{"compound": "CrSI", "space_group": "Pmmn", "method": "r²SCAN+rVV10", "rigidity modulus [GPa]": 23, "Young's modulus E [GPa]": 55}
{"compound": "PrOs4P12", "space_group": "Im-3", "method": "DFT-r2SCAN", "rigidity modulus [GPa]": 121, "Young's modulus E [GPa]": 298, "Poisson's coefficient ν": 0.23, "crystallographic density D_x [g cm⁻³]": 7.94, "bulk modulus (K) [GPa]": 187, "universal elastic anisotropy index": 0.00}
{"compound": "Zr4GeAs", "space_group": "P4/mcc", "method": "DFT-r2SCAN", "rigidity modulus [GPa]": 92.2, "Young's modulus E [GPa]": 224, "Poisson's coefficient ν": 0.21, "crystallographic density D_x [g cm⁻³]": 7.13, "bulk modulus (K) [GPa]": 130, "universal elastic anisotropy index": 0.09}
{"compound": "Dy3Pd2Ga9", "space_group": "Immm", "method": "DFT-r2SCAN", "rigidity modulus [GPa]": 50.5, "Young's modulus E [GPa]": 129, "Poisson's coefficient ν": 0.28, "crystallographic density D_x [g cm⁻³]": 8.83, "bulk modulus (K) [GPa]": 97.0}
{"compound": "MgSn4Se5", "space_group": "R-3m", "method": "r²SCAN+rVV10", "rigidity modulus [GPa]": 30.6, "Young's modulus E [GPa]": 78.0, "Poisson's coefficient ν": 0.28, "crystallographic density D_x [g cm⁻³]": 5.78, "bulk modulus (K) [GPa]": 57.9, "universal elastic anisotropy index": 1.2}
{"compound": "ScCoSn", "space_group": "Pnma", "method": "DFT-r2SCAN", "rigidity modulus [GPa]": 51.6, "Young's modulus E [GPa]": 130, "Poisson's coefficient ν": 0.26, "crystallographic density D_x [g cm⁻³]": 6.65, "bulk modulus (K) [GPa]": 87.4, "universal elastic anisotropy index": 0.17}
{"compound": "Sr2Ag12Zn5", "space_group": "R-3m", "method": "DFT-r2SCAN", "rigidity modulus [GPa]": 22.3, "Young's modulus E [GPa]": 61.0, "Poisson's coefficient ν": 0.37, "crystallographic density D_x [g cm⁻³]": 8.26, "bulk modulus (K) [GPa]": 78.5, "universal elastic anisotropy index": 0.34}
{"compound": "FeOsO4", "space_group": "P2/c", "method": "DFT-r2SCAN", "rigidity modulus [GPa]": 97, "Young's modulus E [GPa]": 252}
{"compound": "Pd7In5", "space_group": "P2/m", "method": "DFT-r2SCAN", "rigidity modulus [GPa]": 31, "Young's modulus E [GPa]": 85}
{"compound": "Ti6CoTe2", "space_group": "P-62m", "method": "DFT-r2SCAN", "rigidity modulus [GPa]": 69.4, "Young's modulus E [GPa]": 177, "Poisson's coefficient ν": 0.27, "crystallographic density D_x [g cm⁻³]": 6.44, "bulk modulus (K) [GPa]": 129, "universal elastic anisotropy index": 0.08}
{"compound": "AgZn2InS4", "space_group": "I-42m", "method": "r²SCAN+rVV10", "rigidity modulus [GPa]": 22, "Young's modulus E [GPa]": 61}
{"compound": "Nb2PdS5", "space_group": "C2/m", "method": "DFT-r2SCAN", "rigidity modulus [GPa]": 19.9, "Young's modulus E [GPa]": 54.2, "Poisson's coefficient ν": 0.36, "crystallographic density D_x [g cm⁻³]": 4.88, "bulk modulus (K) [GPa]": 56.6, "universal elastic anisotropy index": 30}
{"compound": "Ba3Sr2Ca4", "space_group": "C2/m", "method": "DFT-r2SCAN", "rigidity modulus [GPa]": 6.9, "Young's modulus E [GPa]": 17.5, "Poisson's coefficient ν": 0.26, "crystallographic density D_x [g cm⁻³]": 2.57, "bulk modulus (K) [GPa]": 12.0, "universal elastic anisotropy index": 1.4}
{"compound": "Sc3In2Se6", "space_group": "C2/m", "method": "r²SCAN+rVV10", "rigidity modulus [GPa]": 29.4, "Young's modulus E [GPa]": 72.5, "Poisson's coefficient ν": 0.23, "crystallographic density D_x [g cm⁻³]": 5.02, "bulk modulus (K) [GPa]": 45.0, "universal elastic anisotropy index": 0.43}
{"compound": "beta-gallium nitride", "method": "DFT-r2SCAN", "rigidity modulus [GPa]": 113, "Young's modulus E [GPa]": 284, "measured": "GaN (F-43m): Young's modulus 293 GPa (film, Berkovich nanoindentation); GaN (hexagonal, P63mc): shear modulus 121 GPa (Voigt average of measured single-crystal stiffnesses)"}
{"compound": "PaRhGe", "space_group": "Pnma", "method": "DFT-r2SCAN", "rigidity modulus [GPa]": 46, "Young's modulus E [GPa]": 124}
{"compound": "Ca2Zr3O8", "space_group": "C2/m", "method": "DFT-r2SCAN", "rigidity modulus [GPa]": 51.9, "Young's modulus E [GPa]": 136, "Poisson's coefficient ν": 0.31, "crystallographic density D_x [g cm⁻³]": 4.30, "bulk modulus (K) [GPa]": 118, "universal elastic anisotropy index": 0.90}
{"compound": "ScCu4Zn2", "space_group": "I4/mmm", "method": "DFT-r2SCAN", "rigidity modulus [GPa]": 40.6, "Young's modulus E [GPa]": 110, "Poisson's coefficient ν": 0.35, "crystallographic density D_x [g cm⁻³]": 7.50, "bulk modulus (K) [GPa]": 124, "universal elastic anisotropy index": 0.88}
{"compound": "LiHg2GaS4", "space_group": "I-42m", "method": "r²SCAN+rVV10", "rigidity modulus [GPa]": 17, "Young's modulus E [GPa]": 46}
{"compound": "In2Ge3SiS2", "space_group": "P3m1", "method": "r²SCAN+rVV10", "rigidity modulus [GPa]": 28, "Young's modulus E [GPa]": 68}
{"compound": "PuO(AsO4)", "space_group": "C2/c", "method": "DFT-r2SCAN", "rigidity modulus [GPa]": 26.4, "Young's modulus E [GPa]": 65.5, "Poisson's coefficient ν": 0.24, "crystallographic density D_x [g cm⁻³]": 6.05, "bulk modulus (K) [GPa]": 22.2, "universal elastic anisotropy index": 6.9}
{"compound": "La2InTe", "space_group": "Cmcm", "method": "r²SCAN+rVV10", "rigidity modulus [GPa]": 28.4, "Young's modulus E [GPa]": 72.9, "Poisson's coefficient ν": 0.28, "crystallographic density D_x [g cm⁻³]": 6.48, "bulk modulus (K) [GPa]": 55.7, "universal elastic anisotropy index": 1.7}
{"compound": "K2Te2 (potassium ditelluride)", "space_group": "P6_3/mmc", "method": "DFT-r2SCAN", "rigidity modulus [GPa]": 7, "Young's modulus E [GPa]": 18}
{"compound": "SrRh2Ga5", "space_group": "Immm", "method": "DFT-r2SCAN", "rigidity modulus [GPa]": 31.9, "Young's modulus E [GPa]": 84.0, "Poisson's coefficient ν": 0.32, "crystallographic density D_x [g cm⁻³]": 7.21, "bulk modulus (K) [GPa]": 75.8, "universal elastic anisotropy index": 0.26}
{"compound": "Be2SiTe4", "space_group": "I-4", "method": "r²SCAN+rVV10", "rigidity modulus [GPa]": 33, "Young's modulus E [GPa]": 79}
{"compound": "Mo3C2", "space_group": "R-3c", "method": "DFT-r2SCAN", "rigidity modulus [GPa]": 105, "Young's modulus E [GPa]": 283}
{"compound": "BeB2O4", "space_group": "I-42d", "method": "DFT-r2SCAN", "rigidity modulus [GPa]": 203, "Young's modulus E [GPa]": 494}
{"compound": "Zr7In3", "space_group": "C2/m", "method": "DFT-r2SCAN", "rigidity modulus [GPa]": 40.8, "Young's modulus E [GPa]": 107, "Poisson's coefficient ν": 0.32, "crystallographic density D_x [g cm⁻³]": 7.30, "bulk modulus (K) [GPa]": 97.7, "universal elastic anisotropy index": 1.4}
{"compound": "Ba2BiScO6", "space_group": "Fm-3m", "method": "DFT-r2SCAN", "rigidity modulus [GPa]": 88.6, "Young's modulus E [GPa]": 219, "Poisson's coefficient ν": 0.24, "crystallographic density D_x [g cm⁻³]": 7.04, "bulk modulus (K) [GPa]": 138, "universal elastic anisotropy index": 0.00}
{"compound": "CaRhAs", "space_group": "I4/mmm", "method": "DFT-r2SCAN", "rigidity modulus [GPa]": 46.9, "Young's modulus E [GPa]": 118, "Poisson's coefficient ν": 0.26, "crystallographic density D_x [g cm⁻³]": 6.16, "bulk modulus (K) [GPa]": 80.1, "universal elastic anisotropy index": 0.35}
{"compound": "Ca2LaZn2Ga2", "space_group": "R-3m", "method": "DFT-r2SCAN", "rigidity modulus [GPa]": 25.6, "Young's modulus E [GPa]": 60.0, "Poisson's coefficient ν": 0.17, "crystallographic density D_x [g cm⁻³]": 4.44, "bulk modulus (K) [GPa]": 21.5, "universal elastic anisotropy index": 3.8}
{"compound": "Nb4Ru5Pt", "space_group": "C2/m", "method": "DFT-r2SCAN", "rigidity modulus [GPa]": 98.5, "Young's modulus E [GPa]": 262, "Poisson's coefficient ν": 0.33, "crystallographic density D_x [g cm⁻³]": 11.5, "bulk modulus (K) [GPa]": 255, "universal elastic anisotropy index": 0.23}